| compound | space group | measured | theory | result |
|---|---|---|---|---|
| orthorhombic Re3B | Cmcm | a = 2.89, b = 9.313, c = 7.258 Å (diffraction, on the paper's own axes) | RPBE | lattice parameter a 2.916 Å; length of lattice vector b 9.430 Å; c 7.362 Å |
| tetragonal SrNi2Sn2O7 | I4/mmm | - | r²SCAN+U | computed bandgap 2.26 eV |